## Zn5S2Se3 (space group Imm2), +1.2% uniaxial strain along [010]
r2SCAN50 results
calculated VBM–CBM gap: 5.24 eV
expt.: ZnS0.4Se0.6 (alloy, F-43m): band gap 2.83 eV (film, optical transmittance)

## Ag3PS3 (space group #15)
HSE results
calculated VBM–CBM gap: 2.48 eV

## rutile SnO2 (space group P42/mnm)
GW (G0W0 from PBEsol) results
calculated VBM–CBM gap: 2.43 eV
expt.: band gap 3.5 eV (n-type electrode)

## Cu3CrF8 (space group C2)
r2SCAN+U results
calculated VBM–CBM gap: 0.00 eV

## C3H7ClN6 (space group #12)
HSE results
calculated VBM–CBM gap: 5.33 eV

## Sn2Eu3Se2Te3 (space group #12)
HSE results
calculated VBM–CBM gap: 0.92 eV

## AlRhIrW (space group #139)
HSE results
calculated VBM–CBM gap: 0.00 eV

## Al6CuIr (space group #123)
LDA results
calculated VBM–CBM gap: 0.00 eV

## Hf2S (space group #164)
HSE results
calculated VBM–CBM gap: 0.00 eV

## Sn2In7 (space group #162)
HSE results
calculated VBM–CBM gap: 0.00 eV

## GaFe5 (space group #65), +1.6% biaxial strain in the (001) plane
LDA results
calculated VBM–CBM gap: 0.00 eV

## Si3C (space group #63)
GGA-PBEsol results
calculated VBM–CBM gap: 0.00 eV

## RhNiBaGe2 (space group #119)
r²SCAN results
calculated VBM–CBM gap: 0.00 eV

## Ir3Na3Se5S (space group #8)
GGA-PBEsol results
calculated VBM–CBM gap: 0.68 eV

## Al2Ge2O7 (space group #12), at 9 GPa
vdW-DF3-opt2 results
calculated VBM–CBM gap: 4.08 eV

## NiHg4F10 (space group #12)
r2SCAN+U results
calculated VBM–CBM gap: 1.29 eV

## Ba2As2Te5 (space group #4)
HSE results
calculated VBM–CBM gap: 0.70 eV

## FeNi4In5 (space group P4/mmm)
GGA-PBEsol results
calculated VBM–CBM gap: 0.00 eV

## RuCo6Cr5 (space group #65)
r²SCAN results
calculated VBM–CBM gap: 0.00 eV

## FeMnS3 (space group #11), (010) slab, 8.1 Å film
HSE results
calculated VBM–CBM gap: 0.00 eV

## (Sc0.969Al0.031)2Te3 (space group #70), random substitutional alloy
HSE results
calculated VBM–CBM gap: 0.63 eV

## C13H13F2IN2 (space group #2)
HSE results
calculated VBM–CBM gap: 4.20 eV

## O3-type CrNaO2
r²SCAN results
calculated VBM–CBM gap: 2.91 eV

## wurtzite GaN (space group #186)
DD-r2SCANH with spin-orbit coupling results
calculated VBM–CBM gap: 3.73 eV
expt.: band gap 3.39 eV (2H, 300 K)